Calculated properties

| Crystal | Symmetry | Method | Remark | Result | observed |
|---|---|---|---|---|---|
| strontium hydride bromide (SrHBr) | P4/nmm, #129 | r2SCAN meta-GGA | - | hull distance 0.0 meV per atom; E_coh 3.43 eV/atom; mass per unit volume 4.28 g/cm^3 | density = 4.22 g/cm³ (PbClF type, 298 K) |
| ReK2I2Cl4 | I4/mmm, #139 | r²SCAN+rVV10 | - | hull distance 30 meV per atom; E_coh 3.32 eV/atom; mass per unit volume 3.99 g/cm^3; formation energy per atom including spin-orbit coupling -1.312 eV/atom | - |
| lead tin telluride (Pb7SnTe8) | Fm-3m, #225 | r²SCAN+rVV10 | - | hull distance 2 meV per atom; E_coh 3.29 eV/atom; mass per unit volume 7.93 g/cm^3; formation energy per atom including spin-orbit coupling -0.380 eV/atom | - |
| Ra2Cu2VF12 | P-1 | r²SCAN+U | - | hull distance 2 meV per atom; mass per unit volume 5.95 g/cm^3; formation energy per atom including spin-orbit coupling -3.058 eV/atom | - |
| FeSiF6 | P-1 | r²SCAN+U | - | hull distance 0.0 meV per atom; mass per unit volume 3.59 g/cm^3 | - |
| C9H4OF4 | P1, #1 | r²SCAN+rVV10 | - | hull distance 479 meV per atom; E_coh 5.11 eV/atom; mass per unit volume 1.83 g/cm^3 | - |
| CuNd2Ge2O8 | Cm, #8 | r²SCAN+U | 4f levels left out | hull distance 0.0 meV per atom; mass per unit volume 6.21 g/cm^3; total magnetization excluding 4f moments 0.00 μB per formula unit | - |
| calcium magnesium aluminum oxide (CaMg2Al6O12) | P-6, #174 | r2SCAN meta-GGA | - | hull distance 65 meV per atom; E_coh 6.13 eV/atom; mass per unit volume 3.96 g/cm^3 | - |
| monoclinic caesium hydrogen sulphate | - | r2SCAN meta-GGA | - | hull distance 0.0 meV per atom; E_coh 4.15 eV/atom; mass per unit volume 3.32 g/cm^3 | density = 3.35 g/cm³ |
| rubidium strontium bismuth chloride (RbSrBiCl6) | P-31c, #163 | r²SCAN+rVV10 | - | hull distance 54 meV per atom; E_coh 3.49 eV/atom; mass per unit volume 3.18 g/cm^3; formation energy per atom including spin-orbit coupling -1.970 eV/atom | - |
| K2Cu2ThTe4 | C2/m | r²SCAN+rVV10 | - | hull distance 7 meV per atom; E_coh 3.94 eV/atom; mass per unit volume 5.74 g/cm^3; formation energy per atom including spin-orbit coupling -0.997 eV/atom | - |
| silver indium titanium sulfide (AgInTiS3) | Cmcm, #63 | r2SCAN meta-GGA | - | hull distance 97 meV per atom; E_coh 4.04 eV/atom; mass per unit volume 4.70 g/cm^3 | - |
| bismuth manganese scandium oxide (Bi2MnScO6) | C2/c, #15 | r²SCAN+U | - | hull distance 33 meV per atom; mass per unit volume 7.80 g/cm^3; formation energy per atom including spin-orbit coupling -2.064 eV/atom | - |
| LaIrF7 | P21/c | r2SCAN meta-GGA | - | hull distance 0.0 meV per atom; E_coh 4.83 eV/atom; mass per unit volume 5.37 g/cm^3; formation energy per atom including spin-orbit coupling -2.939 eV/atom; cohesive energy per atom with spin-orbit coupling (SOC) 4.76 eV/atom | - |
| intermetallic Ba5Sr4Mg | P4/mmm, #123 | r2SCAN meta-GGA | - | hull distance 14 meV per atom; E_coh 1.92 eV/atom; mass per unit volume 3.03 g/cm^3 | - |
| AlSiS | R-3m, #166 | r²SCAN+rVV10 | - | hull distance 24 meV per atom; E_coh 4.56 eV/atom; mass per unit volume 2.25 g/cm^3 | - |
| protactinium niobium oxide (PaNbO5) | P222_1, #17 | r2SCAN meta-GGA | - | hull distance 0.0 meV per atom; E_coh 7.24 eV/atom; mass per unit volume 6.65 g/cm^3; formation energy per atom including spin-orbit coupling -3.398 eV/atom | - |
| lead monotelluride (PbTe) | I4/mmm, #139 | r²SCAN+rVV10 | - | hull distance 105 meV per atom; E_coh 3.19 eV/atom; mass per unit volume 7.64 g/cm^3; formation energy per atom including spin-orbit coupling -0.309 eV/atom | PbTe (Fm-3m): cohesive energy = 465 kJ/mol, or 2.41 eV per atom (heats of formation), formation enthalpy = -70.6 kJ/mol (at 298 K); PbTe (altaite, Fm-3m): density = 8.16 g/cm³ (293 K) |
| Eu3B4H12O3 | Cmc2_1, #36 | r2SCAN meta-GGA | - | hull distance 0.0 meV per atom; E_coh 4.16 eV/atom; mass per unit volume 3.91 g/cm^3 | - |
| RbLaZnSe3 | Cmcm | r²SCAN+rVV10 | - | hull distance 15 meV per atom; E_coh 4.13 eV/atom; mass per unit volume 4.80 g/cm^3 | - |
| magnesium palladium fluoride (MgPdF6) | P-31c, #163 | r2SCAN meta-GGA | - | hull distance 8 meV per atom; E_coh 3.74 eV/atom; mass per unit volume 4.33 g/cm^3 | MgPdF6 (LiSbF6 type, R-3): density = 4.21 g/cm³ (X-ray) |
| PdCuSbSe3 | P2_12_12_1, #19 | r2SCAN meta-GGA | - | hull distance 0.0 meV per atom; E_coh 3.35 eV/atom; mass per unit volume 6.38 g/cm^3; formation energy per atom including spin-orbit coupling -0.327 eV/atom | - |
| Na4CuAgAs2 | C2/m | r2SCAN meta-GGA | - | hull distance 0.0 meV per atom; E_coh 2.57 eV/atom; mass per unit volume 3.96 g/cm^3 | - |
| barium cobalt tin oxide (BaCo2Sn2O7) | C2/m, #12 | r²SCAN+U | - | hull distance 49 meV per atom; mass per unit volume 6.73 g/cm^3; formation energy per atom including spin-orbit coupling -1.913 eV/atom | - |
| C12H13N3O4S | P-1, #2 | r²SCAN+rVV10 | - | hull distance 320 meV per atom; E_coh 4.77 eV/atom; mass per unit volume 1.57 g/cm^3 | - |
| rubidium gold telluride (Rb3AuTe) | P2_1/m, #11 | r²SCAN+rVV10 | - | hull distance 17 meV per atom; E_coh 2.57 eV/atom; mass per unit volume 4.73 g/cm^3; formation energy per atom including spin-orbit coupling -0.789 eV/atom | - |
| rubidium copper bromide (RbCu2Br3) | Cmcm, #63 | r²SCAN+rVV10 | - | hull distance 5 meV per atom; E_coh 3.15 eV/atom; mass per unit volume 4.62 g/cm^3 | - |
| PdPtS2 | Pmmm | r2SCAN meta-GGA | - | hull distance 3 meV per atom; E_coh 4.43 eV/atom; mass per unit volume 8.08 g/cm^3; formation energy per atom including spin-orbit coupling -0.490 eV/atom | - |
| C22H28Cd3N2O14P2 | P-1 | r²SCAN+rVV10 | - | hull distance 142 meV per atom; E_coh 4.77 eV/atom; mass per unit volume 2.48 g/cm^3 | - |
| lithium cadmium iodide (Li6CdI8) | Fm-3m, #225 | r²SCAN+rVV10 | - | hull distance 2 meV per atom; E_coh 2.74 eV/atom; mass per unit volume 4.54 g/cm^3; formation energy per atom including spin-orbit coupling -1.218 eV/atom | - |
| C14H12Cl2N2O2Os | C2/c, #15 | r²SCAN+rVV10 | - | hull distance 202 meV per atom; E_coh 5.17 eV/atom; mass per unit volume 2.28 g/cm^3; formation energy per atom including spin-orbit coupling -0.247 eV/atom | - |
| potassium zinc beryllium fluoride (K2Zn2Be3F12) | P2_13, #198 | r2SCAN meta-GGA | - | hull distance 10 meV per atom; E_coh 4.55 eV/atom; mass per unit volume 3.16 g/cm^3 | - |